## Sr3Nb2O7 (I4/mmm)
r2SCAN+rVV10 results
volume: 13.9 Å3/atom

## LaNaO6SrW (No. 216)
DFT (PBE) results
volume: 15.7 Å3/atom

## T2-Al2C2Mg, at 8 gigapascals
DFT (PBEsol) results
volume: 10.8 Å3/atom
lab value: Al2C2Mg (P-3m1) at ambient pressure: volume 11.49 Å³/atom (298 K, diffraction)

## MgPt5Se (P4/mmm)
r2SCAN meta-GGA results
volume: 16.2 Å3/atom

## Tl2CrCl4 (I4/mmm)
r2SCAN meta-GGA results
volume: 27.8 Å3/atom

## HHgSbSr (No. 164)
DFT (PBEsol) results
volume: 23.1 Å3/atom

## CeRhSb (No. 62)
DFT (PBE) results
volume: 22.3 Å3/atom
lab value: volume 22.42 Å³/atom (293 K, diffraction)

## NbFe2Co4Al (P4/mmm)
r2SCAN meta-GGA results
volume: 12.3 Å3/atom

## Hf6CoTe2 (P-62m)
r2SCAN+rVV10 results
volume: 20.1 Å3/atom

## H3NiSr (No. 221)
r2SCAN meta-GGA results
volume: 9.8 Å3/atom

## diamond-cubic Ge (Fd-3m)
Tersoff (force field) results
volume: 22.6 Å3/atom
lab value: volume 22.64 Å³/atom (298 K, diffraction)

## Ga3Sc3Zr2 (No. 193)
r2SCAN meta-GGA results
volume: 20.9 Å3/atom

## AlBr4Cd (No. 147)
r2SCAN+rVV10 results
volume: 30.9 Å3/atom

## CaRh2B2N (I4/mmm)
r2SCAN meta-GGA results
volume: 12.0 Å3/atom

## YGe (Pnma)
DFT (PBE) results
volume: 22.9 Å3/atom

## ordered Rb0.75Na0.25Br (No. 221)
DFT-LDA results
volume: 34.7 Å3/atom